DFT results

[DFT (r2SCAN)] HfPt2Au (P4/mmm, #123): mean Bader basin volume (Hf) = 11.8 Å³, mean Bader basin volume (Pt) = 19.4 Å³, mean Bader basin volume (Au) = 17.7 Å³
[DFT (r2SCAN)] lithium zinc phosphate (Pna21, #33): volume = 11.8 Å³ per atom [observed: LiZnPO4 (Cc): volume = 12.02 Å³/atom (diffraction)]